Simulation summary

Mo4AlB3 [I4/mcm] by DFT-PBE → net spin moment 0.00 μB per atom
cuprite (Cu₂O), +1.5% uniaxial strain along [001] by PBE+D3(BJ) → calculated E_g (direct) 0.413 eV; vs lab value: unstrained Cu2O (Pn-3m): band gap = 2.1 eV (298 K)
MnVO3(AsO4) [P1] by r²SCAN+U → D_calc 4.06 g cm⁻³, formation energy ΔE_cp relative to the most competing phases 35 meV per atom
ZrNiAs [P6̄2m] by DFT-r2SCAN → D_calc 8.04 g cm⁻³, formation energy ΔE_cp relative to the most competing phases 88 meV per atom, cohesive energy (E_coh) 5.28 eV/atom, D(E_F) 0.83 per eV per atom
WO₃ [I222] by r²SCAN+rVV10 → D_calc 7.43 g cm⁻³, formation energy ΔE_cp relative to the most competing phases -65 meV per atom, cohesive energy (E_coh) 6.57 eV/atom; vs lab value: WO3 (P21/c): cohesive energy = 2439.8 kJ/mol (atomisation enthalpy at 298 K); WO3 (monoclinic, P21/c): density = 7.2 g/cm³
ScBeB [P6₃/mmc] by r²SCAN, for the best-conducting or the mean polarisation (remark: above a zero of ε1 at 0.50 eV that is too damped to count) → lowest plasmon energy (best-conducting or mean polarization) 17.91 eV
Ba₂SrTeO₆ [R3̄] by a calculation of effective masses (r²SCAN on HSE06's structure, without spin-orbit coupling) → avg. m_h* 4.27 mₑ, electron density-of-states effective mass 0.48 mₑ, lightest principal electron mass 0.48 mₑ, heaviest principal electron mass 0.50 mₑ, splitting between the lowest and next conduction bands at the conduction band minimum 1.31 eV, DOS effective mass m_d* for holes 10.54 mₑ
Na₃Fe₂CuAs₃ [Cmme] by DFT-r2SCAN → net spin moment 0.00 μB per atom
cubic BAs [F-43m], at 12 GPa by PET-OMAD-S (machine-learned potential) (remark: without LO-TO splitting) → ω_max(Γ) 745 cm-1; vs lab value: BAs (zinc blende, F-43m) at ambient pressure: highest zone-centre phonon = 697.7 cm⁻¹ (single crystal, Raman spectroscopy)
antifluorite Rb₂S [Fm3̄m] by PBE+D4 → CBM effective mass 0.34 mₑ
Cd2SSe [P3m1], +1.5% uniaxial strain along [0001], other dimensions held by DFT-PBE → lowest optical phonon frequency at Γ (imaginary shown as negative) 37.68 cm-1
rock-salt PbS by GW (G₀W₀@PBE) → calculated band-gap energy 0.71 eV; vs lab value: band gap = 0.41 eV (powder, diffuse reflectance)